First-principles data

According to DFT (r2SCAN), ScZn3Rb2F12 in R-3m, #166 has an energy above the convex hull of 10 meV per atom, a cohesion energy of 4.09 eV per atom, a D(EF) of 0.20 per eV per atom, a Sommerfeld constant without mass enhancement of 8.6 mJ/(mol K²) and a crystal density of 3.79 g/cm^3. According to DFT (r2SCAN), In4Ag6Ba in P-6, #174 has an energy above the convex hull of 45 meV per atom, a cohesion energy of 2.81 eV per atom, a D(EF) of 0.46 per eV per atom, a Sommerfeld constant without mass enhancement of 11.9 mJ/(mol K²) and a crystal density of 8.27 g/cm^3. At the PET-OMAD-S (machine-learned potential) level, B2 IrSc shows an average linear CTE at room temperature of 8.526 ×10⁻⁶ K⁻¹, an average Grüneisen parameter at room temperature of 1.767, a Cp (300 K) of 47.08 J/(mol K) and an entropy (298.15 K) of 63.72 J/(mol K). At the DFT-PBEsol level, SnLa3 in Pm-3m, #221 shows an average linear CTE at room temperature of 11.60 ×10⁻⁶ K⁻¹, an average Grüneisen parameter at room temperature of 1.220, a Cp (300 K) of 103.20 J/(mol K) and an entropy (298.15 K) of 205.44 J/(mol K). According to DFT (r2SCAN), Al2NiSi2 in Immm, #71 has an energy above the convex hull of 98 meV per atom, a cohesion energy of 4.46 eV per atom, a D(EF) of 0.23 per eV per atom, a Sommerfeld constant without mass enhancement of 2.65 mJ/(mol K²) and a crystal density of 3.64 g/cm^3. According to PBEsol+DMFT at 600 K with a fixed double counting, CoDy6Te2 in Amm2, #38 (remark: 4f levels left out) has a magnetic-ion character at the poorer band edge in DMFT, set to 0 if gapless or if a wide band determines the gap of 0.00 % and an electronic heat capacity coefficient by DMFT of 24.3 mJ/(mol K²). According to PBEsol+DMFT, Co3Ir3CrV in P-6m2, #187 has a Sommerfeld constant of 30.056 mJ/(mol K²). At the DFT (r2SCAN) level, YV6Ge6 in P6/mmm shows an energy above the convex hull of 0.0 meV per atom, a cohesion energy of 4.73 eV per atom, a D(EF) of 0.28 per eV per atom, a Sommerfeld constant without mass enhancement of 8.6 mJ/(mol K²) and a crystal density of 6.92 g/cm^3. At the DFT (r2SCAN) level, ZnAuCa4 in P4/mmm, #123 shows an energy above the convex hull of 39 meV per atom, a cohesion energy of 2.58 eV per atom, a D(EF) of 0.71 per eV per atom, a Sommerfeld constant without mass enhancement of 10.02 mJ/(mol K²), a crystal density of 3.92 g/cm^3 and a formation energy with SOC of -0.385 eV per atom. According to DFT (r2SCAN), RuCoScGe in F-43m, #216 has an energy above the convex hull of 163 meV per atom, a cohesion energy of 5.21 eV per atom, a D(EF) of 0.10 per eV per atom, a Sommerfeld constant without mass enhancement of 0.92 mJ/(mol K²) and a crystal density of 8.40 g/cm^3. According to DFT (r2SCAN), GaRu4Ti5 in P4/mmm, #123 has an energy above the convex hull of 34 meV per atom, a cohesion energy of 5.89 eV per atom, a D(EF) of 0.40 per eV per atom, a Sommerfeld constant without mass enhancement of 9.3 mJ/(mol K²) and a crystal density of 8.11 g/cm^3. At the PBEsol+DMFT level, SnAuTi4C2 in P-6m2, #187 shows a Sommerfeld constant of 16.768 mJ/(mol K²). According to DFT (r2SCAN), SnTl2Eu in Cmcm, #63 has an energy above the convex hull of 16 meV per atom, a cohesion energy of 2.79 eV per atom, a D(EF) of 0.39 per eV per atom, a Sommerfeld constant without mass enhancement of 3.68 mJ/(mol K²), a crystal density of 9.91 g/cm^3 and a formation energy with SOC of -0.408 eV per atom. According to DFT (r2SCAN), Ir3TiCa2Ge4 in P-4m2, #115 has an energy above the convex hull of 97 meV per atom, a cohesion energy of 5.23 eV per atom, a D(EF) of 0.57 per eV per atom, a Sommerfeld constant without mass enhancement of 13.3 mJ/(mol K²), a crystal density of 9.00 g/cm^3 and a formation energy with SOC of -0.650 eV per atom. According to DFT (r2SCAN), Al3Ag in P2/c, #13 has an energy above the convex hull of 50 meV per atom, a cohesion energy of 3.38 eV per atom, a D(EF) of 0.34 per eV per atom, a Sommerfeld constant without mass enhancement of 3.20 mJ/(mol K²) and a crystal density of 4.79 g/cm^3. At the DFT (r2SCAN) level, SnFe3Ge in R-3m, #166 shows a lattice vibrational entropy at 50 K of 12.5 J/(mol K), a lattice vibrational entropy at 100 K of 48.5 J/(mol K), a lattice vibrational entropy at 200 K of 114.0 J/(mol K), a lattice vibrational entropy at 298 K of 159.0 J/(mol K), a lattice vibrational entropy at 600 K of 243.0 J/(mol K) and a lattice vibrational entropy at 1000 K of 306.0 J/(mol K). At the DFT (r2SCAN) level, Am2AuP2O in C2/m shows a cohesion energy of 4.52 eV per atom, a D(EF) of 0.67 per eV per atom, a Sommerfeld constant without mass enhancement of 9.54 mJ/(mol K²), a crystal density of 10.66 g/cm^3 and a formation energy with SOC of -1.629 eV per atom. At the DFT (r2SCAN) level, Cu8Mg3Ge in R3m, #160 shows an energy above the convex hull of 63 meV per atom, a cohesion energy of 3.42 eV per atom, a D(EF) of 0.36 per eV per atom, a Sommerfeld constant without mass enhancement of 10.2 mJ/(mol K²) and a crystal density of 6.57 g/cm^3. At the DFT-PBEsol level, monoclinic HfO2 in P21/c, #14 (under 6 GPa pressure) shows a lowest zone-centre optic mode frequency (negative when imaginary) of 137.0 cm^-1, an average linear CTE at room temperature of 4.765 ×10⁻⁶ K⁻¹, an average Grüneisen parameter at room temperature of 0.870, a Cp (300 K) of 55.62 J/(mol K) and an entropy (298.15 K) of 53.07 J/(mol K). In the lab, HfO2 (P21/c) at ambient pressure shows a heat capacity of 60.3 J/(mol K) (298.15 K, evaluated compilation). In the lab, HfO2 (monoclinic, P21/c) at ambient pressure shows a linear thermal expansion coefficient of 6.5 10⁻⁶/K (273 to 673 K) and a standard entropy of 59 J/(mol K). According to DFT (r2SCAN), CuPt4Sr2P3 in P-4m2, #115 has an energy above the convex hull of 108 meV per atom, a cohesion energy of 4.88 eV per atom, a D(EF) of 0.40 per eV per atom, a Sommerfeld constant without mass enhancement of 9.4 mJ/(mol K²), a crystal density of 10.3 g/cm^3 and a formation energy with SOC of -0.827 eV per atom. At the PBEsol+DMFT level, MoTaN in P4/nmm, #129 shows a Sommerfeld constant of 1.779 mJ/(mol K²). According to DFT (r2SCAN), AgYGe in F-43m, #216 has a molar heat capacity at constant volume at 50 K of 27.9 J/(mol K), a molar heat capacity at constant volume at 100 K of 54.6 J/(mol K), a molar heat capacity at constant volume at 200 K of 68.7 J/(mol K), a molar heat capacity at constant volume at 298 K of 72.0 J/(mol K), a molar heat capacity at constant volume at 600 K of 74.1 J/(mol K) and a molar heat capacity at constant volume at 1000 K of 74.7 J/(mol K). At the r2SCAN+rVV10 level, SnCsSe2S in P-1, #2 shows a molar heat capacity at constant volume at 50 K of 58.5 J/(mol K), a molar heat capacity at constant volume at 100 K of 90.5 J/(mol K), a molar heat capacity at constant volume at 200 K of 112.5 J/(mol K), a molar heat capacity at constant volume at 298 K of 118.5 J/(mol K), a molar heat capacity at constant volume at 600 K of 123.0 J/(mol K) and a molar heat capacity at constant volume at 1000 K of 124.0 J/(mol K). According to DFT (r2SCAN), Nb2FeSrN4 in Cmcm, #63 has an energy above the convex hull of 53 meV per atom, a cohesion energy of 5.80 eV per atom, a D(EF) of 0.22 per eV per atom, a Sommerfeld constant without mass enhancement of 4.16 mJ/(mol K²) and a crystal density of 6.74 g/cm^3. According to PET-MAD corrected by r2SCAN, by thermodynamic integration, Pt8Zr in I4/mmm, #139 has a T_melt (ML potential + DFT correction) of 1593 K, a heat of fusion by a potential corrected by DFT of 200.7 kJ/mol and a volume change on melting (DFT-corrected potential) of 6.5 %. At the DFT (r2SCAN) level, CuPd4La2Si3 in P-4m2, #115 shows an energy above the convex hull of 14 meV per atom, a cohesion energy of 5.06 eV per atom, a D(EF) of 0.50 per eV per atom, a Sommerfeld constant without mass enhancement of 11.7 mJ/(mol K²) and a crystal density of 7.70 g/cm^3. According to DFT (r2SCAN), monoclinic CoAs2 has a lattice vibrational entropy at 50 K of 3.6 J/(mol K), a lattice vibrational entropy at 100 K of 18.9 J/(mol K), a lattice vibrational entropy at 200 K of 53.1 J/(mol K), a lattice vibrational entropy at 298 K of 78.9 J/(mol K), a lattice vibrational entropy at 600 K of 128.4 J/(mol K) and a lattice vibrational entropy at 1000 K of 165.9 J/(mol K). As measured, it has a standard entropy of 92.9 J/(mol K) (298 K). According to r2SCAN+rVV10, PtAu2Bi4 in Cmmm has an energy above the convex hull of 115 meV per atom, a cohesion energy of 3.42 eV per atom, a D(EF) of 0.43 per eV per atom, a Sommerfeld constant without mass enhancement of 7.07 mJ/(mol K²), a crystal density of 12.51 g/cm^3 and a formation energy with SOC of 0.060 eV per atom. At the DFT (r2SCAN) level, InMgSr in P4/nmm, #129 shows an energy above the convex hull of 0.0 meV per atom, a cohesion energy of 2.40 eV per atom, a D(EF) of 0.56 per eV per atom, a Sommerfeld constant without mass enhancement of 3.93 mJ/(mol K²) and a crystal density of 4.02 g/cm^3. At the DFT (r2SCAN) level, Ga3Zn4CaSr2 in P-4m2, #115 shows an energy above the convex hull of 100 meV per atom, a cohesion energy of 2.34 eV per atom, a D(EF) of 0.52 per eV per atom, a Sommerfeld constant without mass enhancement of 12.2 mJ/(mol K²) and a crystal density of 5.05 g/cm^3. At the DFT (r2SCAN) level, CoSn2 with Pt on 3 of 8 Co sites (remark: it fails the test of stability) shows a volumetric change from elements to compound of -14.9 %, a formation energy relative to the pure elements of -0.119 eV/atom and a formation energy relative to competing phases of 0.086 eV/atom. According to DFT (r2SCAN), AlNiPt2 in Fm-3m, #225 has an energy above the convex hull of 84 meV per atom, a cohesion energy of 5.53 eV per atom, a D(EF) of 0.73 per eV per atom, a Sommerfeld constant without mass enhancement of 6.88 mJ/(mol K²), a crystal density of 14.55 g/cm^3 and a formation energy with SOC of -0.604 eV per atom.